{"compound": "cubic AgGeLaSr", "space_group": "F-43m, No. 216", "method": "r2SCAN meta-GGA", "bulk modulus [GPa]": 50}
{"compound": "orthorhombic ordered InP0.25As0.25Sb0.5", "space_group": "Amm2, No. 38", "method": "HSE06 hybrid DFT", "bulk modulus [GPa]": 52}
{"compound": "cubic ordered MnRuRhSi0.25Ge0.75", "space_group": "P-43m, No. 215", "method": "PET-OMat-S (machine-learned potential)", "bulk modulus [GPa]": 213}
{"compound": "orthorhombic BaGa2Mg4", "space_group": "Cmmm, No. 65", "method": "r2SCAN meta-GGA", "bulk modulus [GPa]": 40}
{"compound": "B2 CoGa", "space_group": "Pm-3m, No. 221", "method": "DFT (PBEsol)", "bulk modulus [GPa]": 202}
{"compound": "Sr2MgCu3Sb4", "space_group": "P-4m2", "method": "r2SCAN meta-GGA", "bulk modulus [GPa]": 61}
{"compound": "Co7Au", "space_group": "Fm-3m", "system": "on the lattice of Co7Cu", "method": "DFT (PBEsol)", "remark": "doubtful: two programs disagree under PBEsol", "bulk modulus [GPa]": 311}
{"compound": "orthorhombic Ge4Hf3Ni4", "space_group": "Immm, No. 71", "method": "r2SCAN meta-GGA", "bulk modulus [GPa]": 173}
{"compound": "tetragonal AlPS4", "space_group": "I-4, No. 82", "method": "PET-OMAD-S (machine-learned potential)", "bulk modulus [GPa]": 24}
{"compound": "orthorhombic BaMn2N3", "space_group": "Cmcm, No. 63", "method": "r2SCAN meta-GGA", "bulk modulus [GPa]": 56}
{"compound": "monoclinic Ba2IrZn2", "space_group": "C2/m, No. 12", "method": "r2SCAN meta-GGA", "bulk modulus [GPa]": 28}
{"compound": "orthorhombic AgBiCeS4", "space_group": "Imma, No. 74", "method": "r2SCAN+rVV10", "bulk modulus [GPa]": 60}
{"compound": "BaSr2O3", "space_group": "P-3m1", "method": "r2SCAN meta-GGA", "bulk modulus [GPa]": 86}
{"compound": "mullite-type Bi2Fe4O9", "experiment": "bulk modulus 74 GPa (X-ray diffraction in a diamond anvil cell)", "method": "r2SCAN+U", "bulk modulus [GPa]": 89}
{"compound": "tetragonal ordered Mg0.5Hg0.5S", "space_group": "I-42d, No. 122", "method": "r2SCAN meta-GGA", "bulk modulus [GPa]": 59}
{"compound": "rhombohedral Se3SiTe3Y8", "space_group": "R-3m, No. 166", "method": "r2SCAN+rVV10", "bulk modulus [GPa]": 65}
{"compound": "hexagonal Ca2Ir3Ti", "space_group": "P6_3/mmc, No. 194", "method": "r2SCAN meta-GGA", "bulk modulus [GPa]": 147}
{"compound": "orthorhombic MgMnS4Zr", "space_group": "Imma, No. 74", "method": "r2SCAN meta-GGA", "bulk modulus [GPa]": 70}
{"compound": "orthorhombic AsBO12SiTa2Tl2", "space_group": "P2_12_12_1, No. 19", "method": "r2SCAN meta-GGA", "bulk modulus [GPa]": 120}
{"compound": "orthorhombic In4Pd2Y5", "space_group": "Pbam, No. 55", "method": "r2SCAN meta-GGA", "bulk modulus [GPa]": 72}
{"compound": "tetragonal Co4Hf3In3Pd2", "space_group": "I4/mmm, No. 139", "method": "r2SCAN meta-GGA", "bulk modulus [GPa]": 150}
{"compound": "NaTiSe2", "space_group": "R-3m", "method": "r2SCAN meta-GGA", "bulk modulus [GPa]": 52}
{"compound": "monoclinic Ca6Cu2Sn7", "space_group": "C2/m, No. 12", "method": "r2SCAN meta-GGA", "bulk modulus [GPa]": 48}
{"compound": "Fe3AlSiGe", "space_group": "P4/nmm", "method": "PET-OMat-S (machine-learned potential)", "bulk modulus [GPa]": 196}